First-principles data

optB88-vdW predicts that ordered BePbP₁.₅Sb₀.₅ [C2, #5] has a theoretical E_gap of 0.00 eV. DFT-HSE06 gives NaGeS₂ [P2/m, #10] a theoretical E_gap of 2.05 eV. DFT-HSE06 gives AgMg2GaS4 [I-42m] a theoretical E_gap of 3.27 eV. AM05 gives SrAg₂TeS [Cmcm, #63] a theoretical E_gap of 0.64 eV. DFT (LDA) gives ZnGePSb [Cc, #9] (remark: doubtful: the result may owe much to the strain of another method's geometry) a theoretical E_gap of 0.29 eV. DFT-HSE06 gives C₄H₁₀CaN₈O₆ [P1̄, #2] a theoretical E_gap of 2.87 eV. As measured, bulk CuGeO3 (Pmma) has an optical gap of 3.5 eV (roughly, at an unstated temperature, from the absorption edge). HSE06+D3 gives a sheet of CuGeO3 [C2/m] (2 layers) (remark: not the ground state) a theoretical E_gap of 3.51 eV. DFT-HSE06 predicts that stannite-type copper cobalt tin sulfide has a theoretical E_gap of 1.53 eV. rSCAN predicts that ordered AlO₃Br₀.₅Cl₀.₅ [R3m, #160] (at the lattice parameters of Tl₂O₆BrCl) has a theoretical E_gap of 2.39 eV. DFT-PBEsol gives Mg₁₅Ni₇Al₈O₁₅ [P4/mmm, #123] a theoretical E_gap of 0.00 eV. DFT-HSE06 gives Y3AlN [Pm-3m] a theoretical E_gap of 0.00 eV. Measurements on CsCuCl3 (hexagonal, P6122) find an optical gap of 2.2 eV (film, 298 K, direct, UV-Vis Tauc plot). DFT-HSE06 gives cesium copper trichloride (CsCuCl₃) [C2/m, #12] a theoretical E_gap of 2.44 eV. RS-DDH predicts that YAsO₃ [R3m, #160] has a theoretical E_gap of 6.72 eV. PBEsol+D3 predicts that ordered Sn₀.₂₅Si₀.₇₅AsS [P1, #1] has a theoretical E_gap of 0.83 eV. DFT-HSE06 predicts that Cs₂CaTeS [Ima2, #46] has a theoretical E_gap of 2.97 eV. DFT-HSE06 gives Y₅Sc₃S₈ [R3̄m, #166] a theoretical E_gap of 0.00 eV. DFT-HSE06 gives a random mixed crystal of SrHf₀.₇₅Zr₀.₂₅O₃ [Pnma, #62] a theoretical E_gap of 5.77 eV. DFT-HSE06 predicts that CuSiSbS [R3m] (on the lattice of CuSiAsS) has a theoretical E_gap of 0.85 eV. DFT-HSE06 predicts that BaCa3S4 [P4/mmm] has a theoretical E_gap of 3.17 eV. DFT-r2SCAN predicts that Ti₆RhIr [Cmmm, #65] has a theoretical E_gap of 0.00 eV. When GaAl3O6 (alloy, R-3c) is measured, the band gap is 7.88 eV (film, XPS energy-loss onset). GW (G₀W₀@r²SCAN) predicts that GaAl3O6 [P-1] has a theoretical E_gap of 7.05 eV. DFT-r2SCAN predicts that ZrNb₃Fe₈ [P3̄m1, #164] has a theoretical E_gap of 0.00 eV. DFT-HSE06 gives LaCr₁₂ [I4/mmm, #139] a theoretical E_gap of 0.00 eV. DFT-r2SCAN predicts that SrCa₅Mg₆ [Cmmm, #65] has a theoretical E_gap of 0.00 eV.